Computed values

[r2SCAN meta-GGA] Bi4O11Ta2 in P-1, #2 (remark: without LO-TO splitting): highest zone-center phonon = 903 cm⁻¹
[r2SCAN meta-GGA] Ca3BN3 in P4/mmm (remark: without LO-TO splitting): highest zone-center phonon = 1723 cm⁻¹
[HISS] rock-salt AlP in Fm-3m (remark: without LO-TO splitting): highest zone-center phonon = 212 cm⁻¹; vs measured: AlP (F-43m): zone-centre TO phonon 13.2 THz
[HSE06 hybrid DFT] C2Mn4PSe in P-6m2, #187 (remark: doubtful; without LO-TO splitting): highest zone-center phonon = 375 cm⁻¹
[GGA-PBE] anti-ReO3 Cu3N (remark: without LO-TO splitting): highest zone-center phonon = 626 cm⁻¹; vs measured: Cu3N (cubic anti-ReO3, Pm-3m): highest zone-centre phonon 629.1 cm⁻¹ (film, FTIR reflectivity and transmissivity)
[r2SCAN meta-GGA] Ba2HfO6Ti in Fm-3m, #225 (remark: without LO-TO splitting): highest zone-center phonon = 786 cm⁻¹
[r2SCAN meta-GGA] Ag2As2CaSr in P-3m1, #164 (remark: without LO-TO splitting): highest zone-center phonon = 207 cm⁻¹
[GGA-PBEsol] AlAs2In5N4 in P3m1, #156 (remark: without LO-TO splitting): highest zone-center phonon = 531 cm⁻¹